Computed values

Formula  Symmetry  System  Method  Remark  Conduction-band effective mass [mₑ]  measured
Y3CF5  P-62m  -  PBEsol  -  0.59  -
3C-carborundum  -  biaxially strained by +3% in the (110) plane  PBE  -  0.30  unstrained SiC (3C, F-43m): electron mass 0.32 m_e (conductivity)
NaO3Br  R3m  -  PBE  -  0.64  -
wurtzite aluminium nitride  -  biaxially strained by +4.5% in the (0001) plane  LDA (VWN)  -  0.28  -
rock-salt SrSe  Fm-3m  -2.4% uniaxial strain along [110], other dimensions held  PBE  doubtful  0.37  -
CdZnSeS  Pmm2  -  r2SCAN  -  0.15  -
B1 sodium iodide  -  -  r2SCAN  -  0.28  -
Mg3STe2  I-4m2  -  PBEsol+D3  -  0.22  -
cristobalite-type boron arsenate  -  -  LDA  -  0.66  -
Ca3MgS4  Pm-3m  -  PBEsol  -  0.25  -
MgGa2N2  P63/mmc  -  r2SCAN  -  0.47  -
BaSrZr2O6  Amm2  -  vdW-DF2  -  0.53  -
B1 caesium hydride  -  -  PBE  -  0.47  -
cristobalite-type boron orthophosphate  -  -  GLLB-SC  -  0.61  -
LiPN2  I-42d  at 20 GPa  r2SCAN  -  0.41  -
antifluorite Li2Se  Fm-3m  at 6 GPa  PW91  -  0.36  -
BeZnSe2  R3m  -  PBE  -  0.16  -
Ag2O3  Fdd2  -1.5% uniaxial strain along [001], other dimensions held  PBE  -  0.87  -
MgGeN2 (magnesium germanium nitride)  R3m  -  LDA  doubtful: the gap is so narrow that the bands may be inverted  0.12  -
perovskite caesium calcium fluoride  -  -  r2SCAN  -  0.45  -
Ba3CdF8  Pm-3m  -  LDA  -  0.51  -
Li2CdGeO4  I-42m  -  r2SCAN  -  0.35  -
NaCl-type calcium sulphide  -  [001] axis strained uniaxially by -2%  PBEsol  doubtful  0.40  -
rock-salt CaSe  Fm-3m  +1.5% uniaxial strain along [001]  optB88-vdW  doubtful  0.40  -
ZnIn2S4 (indium zinc sulfide)  P3m1  -  r2SCAN+rVV10  -  0.19  -
wurtzite ZnS  P63mc  at 10 GPa  mBJ  -  0.28  ZnS (P63mc) at ambient pressure: electron mass 0.28 m_e (experimental value quoted from Madelung's 1992 compilation)
2H-SnS2  P-3m1  -3% biaxial strain in the (0001) plane, other dimensions held  PBE+D3(BJ)  -  0.35  -
CuAu-ordered Ga0.5Al0.5As  -  -  AM05  doubtful  0.08  -
Ruddlesden-Popper Ba2SnO4  I4/mmm  -  WC  -  0.38  -
MgZn2O3  I-4m2  [001] axis strained uniaxially by +3%  PBEsol  -  0.22  -
Ba3Ti2SnO9  Cmmm  -  PBEsol+U  doubtful  1.43  -
B2NP  I-42d  biaxially strained by +1.5% in the (110) plane  PBEsol  -  0.34  -